When MgAu5 (Cmmm) is calculated with r²SCAN, the density is 16.07 g/cm³, the energy above competing phases is 4 meV/atom, the cohesive energy is 3.41 eV/atom and the states at Fermi level is 0.28 per eV per atom.

We ran GGA-PBEsol on hawleyite (CdS) (+4.5% biaxial strain in the (001) plane) (remark: without LO-TO splitting) and found that its highest zone-center phonon frequency is 231 cm⁻¹. Experimentally, CdS (F-43m) has a highest zone-centre phonon of 246 cm⁻¹ (film, 4.1 nm, 100 K, in situ resonant Raman).

We ran HSE06 on CsMgH3 (R-3m) and found that its calculated band gap is 3.67 eV.

When ReMoWO9 (P3m1) is calculated with r²SCAN, the volume is 13.6 Å³ per atom.